First-principles data

Task: estimate the HSEsol result for As₂CdK₂Mg in Ibam, orthorhombic.
Answer: calculated band gap 1.32 eV

Q: What does GW (G0W0 from PBE) give for rock-salt BaSe in Fm-3m, cubic ([111] axis strained by -3%, remaining dimensions unchanged)?
A: The calculated band gap is 2.93 eV.
Measurements on unstrained BaSe (Fm-3m) find a band gap of 3.6 eV.

Task: estimate the evGW0 result for LiF·2H₂O in P4₂/m, tetragonal.
Answer: calculated band gap 10.90 eV

Task: estimate the GW (G0W0 from PBE) result for half-Heusler NiSbY (external pressure of 1.5 GPa).
Answer: calculated band gap 0.89 eV

Q: What does GW (G0W0 from PBE) give for rock-salt CaTe in Fm-3m (at 4 GPa)?
A: The calculated band gap is 2.40 eV.
When CaTe (Fm-3m) at ambient pressure is measured, the optical gap is 4.1 eV.

Task: estimate the HSE result for Mg₂N₃Ta in C2/m, monoclinic.
Answer: calculated band gap 2.15 eV

Q: What does r2SCAN+rVV10 give for zinc-blende ClCu in F-43m, cubic?
A: The calculated band gap is 0.95 eV.
Measurements on it find a band gap of 3.3 eV (at the zone centre).

Task: estimate the G0W0 with spin-orbit coupling result for Cs₂S₂Se₃ in Cmc2₁, orthorhombic.
Answer: calculated band gap 2.20 eV